DFT results

According to r²SCAN+U, SrNi2(PO4)2·2H2O [No. 12] has a magnetization M of 0.00 μB per atom. According to r²SCAN with HSE06 band edges, Li_{Ca} in CaCN2 [No. 166] (remark: further charges may be stable) has a PL FWHM (300 K, electron capture, initial charge 0) of 0.55 eV. At the r²SCAN shifted to the HSE06 gap level, Zn2TeS [Cm] shows a theoretical excess of the optical onset over the energy gap of 0.36 eV, a lowest photon energy with direct absorption coefficient α_dir ≥ 10 μm⁻¹ of 3.55 eV, an absorption coefficient at 589 nm from direct transitions of 0.11 per μm and a limiting efficiency of a 0.5-micrometre-thick solar cell based on the direct absorption spectrum of 14.4 %. At the r2SCAN meta-GGA level, amorphous Y1O1.09N0.27 on 4H-SiC (remark: a learned potential made the glass) shows a gate insulator density ρ_ins of 4.859 g/cm3 and a gate dielectric optical permittivity ε_opt of 4.306. At the r2SCAN meta-GGA level, V2CN4 [No. 36] shows a mass density of 2.46 g/cm3, a decomposition energy (negative if stable) of 244 meV per atom, a cohesive energy of the solid of 5.69 eV atom⁻¹ and a total DOS at the Fermi energy of 0.35 per eV per atom. At the r2SCAN meta-GGA level, CuNb2Te4 [Pm] shows a shortest Cu–Te bond length of 2.57 angstrom and a shortest Nb–Te bond length of 2.73 angstrom. According to r2SCAN meta-GGA, ordered LaGa0.5Al3.5 [No. 115] has a real part ε1 of the complex permittivity for 633 nm light of -3.9 and an imaginary part of the relative permittivity at 633 nm of 27. At the r2SCAN meta-GGA level, SnAuTi4N2 [No. 187] shows a ρ × λ (worst axis) of 58.8 ×10⁻¹⁶ Ω m². According to r²SCAN+rVV10, BiY4As2 [No. 63] has a spontaneous magnetization of 0.020 T and a degree of spin polarisation at the Fermi energy of 5 %. At the r²SCAN+rVV10 level, YAlO3(110) [Pnma]/Ti(0001) [P6_3/mmc], which rearranged (remark: this method missed its lab check) shows an out-of-plane static permittivity of the film's bulk crystal of 16.0 and a bulk high-frequency dielectric constant of the film material along the film normal of 3.86. According to DFT (PBEsol), AlGa2B2P5 [No. 160] (remark: without LO-TO splitting) has an ω_max(Γ) of 749 cm^-1. At the HSE06 hybrid DFT level, Te_{I} in Tc3Se4I [No. 14] shows an E(0/−) - E_VBM of 1.17 eV and an E_CBM - E(0/−) of 0.28 eV. At the r2SCAN meta-GGA level, a (001) slab of Mn2La2O3Se2 [No. 139] (outermost layer half a plane of Se, subsurface Mn2O, from the bulk band edges) shows an E_vac − E_CBM of 4.14 eV. At the r²SCAN+rVV10 and r²SCAN level, Ba2Ag2SeS2 [C2/m] shows an electron Fröhlich coupling constant of 1.01, a stabilisation energy of the electron polaron of 27 meV, an effective mass of the electron polaron of 0.38 m0, a Fröhlich α (holes) of 1.71, a binding energy of the hole polaron of 46 meV and a hole effective mass including the polaron correction of 1.2 m0. According to r2SCAN meta-GGA, LiCu2F4 [P21/m] has an effective mass of holes in the [10−1] direction of 9.1 m0. At the r²SCAN+rVV10 level, C6H14N8O4S2 [No. 15] shows a mean atomic volume of 9.6 Å3/atom. At the r²SCAN and r²SCAN+rVV10 level, double perovskite AuAgCs2Cl6 [No. 139] shows an optical permittivity ε_opt of 8.82, an ionic contribution to the dielectric constant of 2.90, an optical refractive index of 2.97, a birefringence δ of 1.406, a sub-gap reflectivity R of 0.246 and an electronic polarizability of 49.1 Å³ per formula unit. According to r²SCAN+rVV10, Cu3VSe4(110) [P-43m]/LaTaO4(100) [P2_1/c] has a closest atomic contact across the interface of 1.88 angstrom. In experiments on Cs2In2Te6O16 (P-1), the volume is 17.95 Å³/atom (298 K, diffraction). According to r²SCAN+rVV10, Cs2In2Te6O16 [No. 2] has a mean atomic volume of 17.8 Å3/atom. According to r²SCAN+rVV10 shifted to the HSE06 gap, K3Ag3Sb2 [R-3m] has an ordinary refractive index at 589 nm of 3.91 and a refractive index nc at 589 nm of 3.96. According to r²SCAN with HSE06 band edges, La_{Zr} in ferroelectric orthorhombic ZrO2 has a number of singly occupied orbitals in the +1 charge state of 0.00, a number of singly occupied orbitals in the 0 charge state of 1 and a number of singly occupied orbitals in the -1 charge state of 0.00. At the r²SCAN+rVV10 with HSE06 band edges level, interstitial In in AgInTe2 [I-42d] shows a number of singly occupied orbitals in the +2 charge state of 1 and a number of singly occupied orbitals in the +1 charge state of 0.00. According to DFT (PBEsol), ordered Ga0.4Al0.6N [No. 160] has a low-frequency dielectric constant of 9.1. According to r2SCAN meta-GGA, VRh4Ga3 [P4/mmm] has an average Bader volume per V atom of 9.7 Å³, an average Bader volume per Rh atom of 16.6 Å³ and an average Bader volume per Ga atom of 11.0 Å³. According to r²SCAN+D3(BJ), BSCl [No. 11] has a mean atomic volume of 18.8 Å3/atom. At the r²SCAN with HSE06 band edges level, WIr on top of Ge(001) (remark: this method failed its lab check) shows a ΦBn of 0.61 eV and a ΦBp of 0.04 eV. At the r²SCAN+rVV10 level, Ag2ReBr6 [R-3] shows a formation energy relative to the convex hull of 0.0 meV per atom, a cohesive energy of the solid of 3.01 eV atom⁻¹, a mass density of 6.06 g/cm3 and a formation energy per atom including spin-orbit coupling of -0.419 eV atom⁻¹. At the r2SCAN meta-GGA level, RuNi2Sc4 [No. 166] shows a Sc-3d N(EF) per eV per Sc atom of 0.48, a Ni-3d N(EF) per eV per Ni atom of 0.18 and a Ru-4d N(EF) per eV per Ru atom of 0.17. According to r2SCAN meta-GGA, a (011) slab of MgAg2F8 [No. 14] (outermost layer F, subsurface F (out of AgF), Ag (out of AgF), F and F, from the bulk band edges) has a surface ionization potential (IP) of 9.91 eV. At the r²SCAN+rVV10 level, ZrCs2Te3 [No. 63] shows a shear modulus of 5.4 GPa, a modulus of elasticity in tension of 14.7 GPa, a negative ratio of transverse to axial strain of 0.36, a mass density of 4.64 g/cm3, a bulk modulus (K) of 16.4 GPa and a Ranganathan–Ostoja-Starzewski anisotropy index of 5.9. According to r²SCAN+rVV10, Rb2LiCdBr5 [Cmc21] has a conduction-band effective mass of 0.45 m0. At the r2SCAN meta-GGA level, Ag3AsS4 [No. 31] shows a formation energy relative to the convex hull of 0.0 meV per atom, a cohesive energy of the solid of 3.06 eV atom⁻¹ and a mass density of 4.84 g/cm3.